Calculated properties

## La$_{2}$MgNi$_{4}$Ge$_{3}$ [P$\bar{4}$m2]
r²SCAN results
unscreened plasma energy of free electrons: 3.65 eV
least unscreened plasma energy over polarisations: 2.74 eV
lowest plasmon: 14.70 eV
plasmonic quality −ε1/ε2 at 633 nm: 0.07
sunlight absorbed by an opaque piece: 43 %
daylight through a 10 nm film: 31 %

## Ti$_{3}$Ir$_{2}$NiZnAl$_{2}$ [Amm2]
MACE-MPA-0 (machine-learned potential) results
volume: 14.8 Å³/atom

## Zn3InGaO6 [R3m], holes
HSE06 with spin–orbit coupling results
Seebeck coefficient at 900 K (doping 1e+18 per cm³): 745 μV/K
Seebeck coefficient at 900 K (doping 1e+19 per cm³): 547 μV/K
Seebeck coefficient at 900 K (doping 1e+20 per cm³): 349 μV/K
Seebeck coefficient at 900 K (doping 1e+21 per cm³): 162 μV/K

## GaAlSb2 [R3m], Al on Ga's site, in the growth that favours it most
r2SCAN+rVV10 with HSE06 band edges results
formation energy with Fermi level in mid gap: 0.03 eV

## Al$_{2}$IrO$_{6}$ [P4$_{2}$/mnm]
r²SCAN results
shear modulus: 129 GPa
Young's modulus: 329 GPa

## cesium nitrite [Cm]
GGA-PBEsol results
remark: doubtful
hole mass (harmonic mean over directions): 3.008 m_e

## Hf$_{5}$RhNi$_{4}$ [P4/mmm]
GGA-PBEsol results
volume: 15.7 Å³/atom

## pyroxene-type BiGaO$_{3}$
r²SCAN results
lowest optical phonon at the zone centre (negative if imaginary): 19.86 cm⁻¹
mean electronic relative permittivity: 4.772
long-wavelength refractive index (mean over directions): 2.184

## Ca2ZrO4 [Pbam], interstitial O
r2SCAN with HSE06 band edges results
remark: further charges may be stable
emission width at 300 K (electron capture at charge -1): 0.78 eV

## CsRbPaO$_{4}$ [I4mm]
r²SCAN results
sizes of spin moments (with spin-orbit coupling, O): 0.00 μB

## ScInCrF$_{6}$ [C2]
r2SCAN with spin–orbit coupling results
orbital moments (spins along [1 0 −0.93], Cr): -0.035 μB

## barium tetrafluorostannate [P4/nmm], holes in the valence band
r2SCAN with spin–orbit coupling results
highest power factor over relaxation time (300 K): 23 ×10¹⁰ W/(m K² s)
highest power factor over relaxation time (600 K): 36 ×10¹⁰ W/(m K² s)
highest power factor over relaxation time (900 K): 40 ×10¹⁰ W/(m K² s)

## (112)-oriented CuAu-ordered GaAlN$_{2}$ surface, top layer GaAlN$_{2}$, then GaAlN$_{2}$
r²SCAN results
surface energy: 2.28 J/m2

## SrAg2GeSe2S2 [C2], electrons
r2SCAN with spin–orbit coupling results
remark: The undoped crystal's own electrons and holes change the coefficient by 10 μV/K or more up to 10¹⁸ per cm³ at 900 K, and the second set's often at heavier doping and lower temperature too. Those values hang on the gap, and on giving electrons and holes the same relaxation time. r2SCAN usually makes a gap too narrow. HSE06 gives these bands a gap of 1.09 eV
Seebeck coefficient at 900 K (doping 1e+18 per cm³): -272 μV/K
Seebeck coefficient at 900 K (doping 1e+19 per cm³): -360 μV/K
Seebeck coefficient at 900 K (doping 1e+20 per cm³): -194 μV/K
Seebeck coefficient at 900 K (doping 1e+21 per cm³): -87 μV/K

## Sc$_{2}$CoAuGa$_{4}$ [Amm2]
r²SCAN results
electrons per atom (filled shells, Ga 4s): 1.1
band centre from the Fermi level (filled shells, Ga 4s): -6.85 eV
electrons per atom (filled shells, Ga 4p): 2.4
band centre from the Fermi level (filled shells, Ga 4p): -3.35 eV

## Y$_{6}$RhZn$_{5}$ [Cmmm]
r²SCAN results
bulk modulus: 72 GPa

## monoclinic hafnium oxide, defect pair of a S substitutional on O and a Ba substitutional on Hf
HSE results
metastable transition level above valence band (+3/+2): 1.03 eV
metastable transition level below conduction band (+3/+2): 4.66 eV
metastable transition level above valence band (+2/+1): 3.16 eV
metastable transition level below conduction band (+2/+1): 2.53 eV
metastable transition level above valence band (+1/0): 1.46 eV
metastable transition level below conduction band (+1/0): 4.22 eV

## gamma-sodium ferrite
r2SCAN+U shifted to the HSE06 gap results
refractive index at long wavelengths: 1.82
electronic permittivity: 3.30
refractive index at 589 nm: 1.87
birefringence at long wavelengths: 0.018
birefringence at 589 nm: 0.022
Abbe number: 21

## Cu2InGaTe2Se2 [C2]
r2SCAN+rVV10 and r2SCAN results
strongest infrared line: 214 cm-1
strongest infrared line's intensity: 160 km/mol
total infrared intensity: 1049 km/mol
highest polar longitudinal frequency: 227 cm-1

## MnCdSe$_{2}$ [R$\bar{3}$m]
WC results
density of states within about 0.2 eV of the Fermi level: 0.517 states/eV per atom
mean Fermi velocity: 3.972 10⁵ m/s
spin polarisation near the Fermi level: -27.65 %
largest spin moment on one atom: 2.484 μB

## 2H-MoTe2 [P63/mmc]
r2SCAN+rVV10 results
energy above hull: 0.0 meV/atom
cohesive energy: 3.98 eV/atom
density: 7.57 g/cm³
formation energy with spin-orbit coupling: -0.298 eV/atom
expt.: cohesive energy = 4.05 eV per atom (heats of formation), density = 7.7 g/cm³; MoTe2 (P21/m): formation enthalpy = -84 kJ/mol (powder, 298.15 K, quoted from O'Hare and Hope)

## beta-zinc tetraborate
r²SCAN results
rms displacement at 298 K (Zn, a): 0.067 Å
rms displacement at 298 K (Zn, b): 0.069 Å
rms displacement at 298 K (Zn, c): 0.061 Å
rms displacement at 298 K (B, a): 0.057 Å
rms displacement at 298 K (B, b): 0.057 Å
rms displacement at 298 K (B, c): 0.057 Å

## Ti$_{2}$ON [P4/mmm]
LAK results
remark: doubtful: it includes the strain energy of another functional's geometry
formation energy: -2.13 eV/atom

## Zn3(VO)2(PO4)4 [Fmm2]
HSE results
electronic permittivity: 3.05
refractive index: 1.75
birefringence: 0.184
reflectance below the gap: 0.074
electronic polarisability: 33.7 Å³ per formula unit

## NaSnSb [P6$_{3}$mc]
r2SCAN+rVV10 results
mean Bader charge (Na): 0.83 e
mean Bader charge (Sn): -0.06 e
mean Bader charge (Sb): -0.78 e

## Ag$_{2}$PdPt$_{3}$S$_{8}$ [P2/m]
the study of doping limits (r2SCAN+rVV10, against HSE06's band edges) results
n-type doping limit below the conduction-band bottom: -0.76 eV
p-type doping limit above the valence-band top: 0.01 eV

## C$_{12}$H$_{14}$N$_{2}$OS [P$\bar{1}$]
r2SCAN+rVV10 results
elastic constant (C11): 18.3 GPa
elastic constant (C12): 8.5 GPa
elastic constant (C13): 8.9 GPa
elastic constant (C22): 32.3 GPa
elastic constant (C23): 8.3 GPa
elastic constant (C33): 20.7 GPa

## SrIn$_{2}$Ga$_{2}$ [I4/mmm]
r²SCAN results
plasma frequency: 4.38 eV
rms Fermi velocity: 9.26 ×10⁵ m/s
resistivity times mean free path: 25.5 ×10⁻¹⁶ Ω m²
lowest plasma frequency: 3.00 eV
highest plasma frequency: 4.93 eV
resistivity times mean free path along best axis: 20.9 ×10⁻¹⁶ Ω m²

## Mg$_{2}$Cd$_{2}$Te$_{3}$Se [P$\bar{4}$m2]
r2SCAN+rVV10 results
density: 4.77 g/cm³
energy above competing phases: 22 meV/atom
cohesive energy: 2.92 eV/atom

## C$_{10}$H$_{8}$CoN$_{6}$O$_{4}$S$_{2}$ [P$\bar{1}$]
r2SCAN+rVV10 results
elastic constant (C11): 32.5 GPa
elastic constant (C12): 17.7 GPa
elastic constant (C13): 14.7 GPa
elastic constant (C22): 32.2 GPa
elastic constant (C23): 13.1 GPa
elastic constant (C33): 42.0 GPa

## MnRhVSe4 [P1]
r²SCAN results
field gradient Vzz (Mn): -2.29 ×10²¹ V/m²
field gradient's asymmetry (Mn): 0.55
quadrupole coupling size (Mn): 18.3 MHz
highest NQR line (Mn): 5.22 MHz
field gradient Vzz (Rh): -1.94 ×10²¹ V/m²
field gradient's asymmetry (Rh): 1

## CaFe$_{4}$Al$_{8}$ [I4/mmm]
r²SCAN results
shear modulus: 81 GPa
Young's modulus: 192 GPa